Measured properties

Measurements on La2Ti2SiO9 (C2/m, Z = 4, diffraction) yield a conventional cell volume of 695.5 Å³.
Measurements on Eu(PIr)2 (P3221, 15 atoms per cell) yield a conventional cell volume of 271.9 Å³.
By experiment, one obtains for Cs2LiEuBr6 (elpasolite (cubic K2NaAlF6 type), Fm-3m, 40 atoms per cell, powder X-ray diffraction) a conventional cell volume of 1373 Å³.
Measurements on LiAlSiO4 (high eucryptite, hexagonal, P6222, Z = 3) yield a conventional cell volume of 264.7 Å³.
By experiment, one obtains for Ba4NbIr3O12 (12L hexagonal quadruple perovskite, R-3m, hexagonal axes, Z = 3, 300 K, hexagonal setting, powder XRD) a conventional cell volume of 824.3 Å³.
Measurements on CeB6 (cubic, Pm-3m, Z = 1) yield a conventional cell volume of 70.86 Å³.
Measurements on Tb3Fe5O12 (garnet, Ia-3d, 160 atoms per cell, polycrystal, 614 K, neutron diffraction) yield a conventional cell volume of 1939 Å³.
By experiment, one obtains for NiMnSb (F-43m, 12 atoms per cell) a conventional cell volume of 208.4 Å³.
By experiment, one obtains for Cs3Cu8Se6 (C2/m, Z = 2, diffraction) a conventional cell volume of 781.2 Å³.
Measurements on ZnH2SO5 (C2/c, Z = 4, diffraction) yield a conventional cell volume of 353.7 Å³.
Measurements on NiTe2 (cadmium iodide, P-3m1, Z = 1, 357 K, X-ray diffraction) yield a conventional cell volume of 68.81 Å³.
By experiment, one obtains for BaZn2Si2 (I4/mmm, Z = 2) a conventional cell volume of 206.5 Å³.